First-principles data

iron platinum [C2/m] by DFT (r2SCAN) → elastic stiffness C46 21.0 GPa
tin antimonide [Pmna], superlattice, 2/2 stacking by hybrid DFT (HSE06) → average volume per atom 28 Å³ per atom [experimental value: SnSb (Fm-3m): volume 28.79 Å³/atom (diffraction)]
Sn2Ni2Mg(010) [Pmmn], outermost layer Sn2Ni2Mg, subsurface Sn2Ni2Mg by DFT (r2SCAN) → vacuum work function 4.3 eV
SnGaLaGe [Pmmm] by DFT (r2SCAN) → incompressibility 65 GPa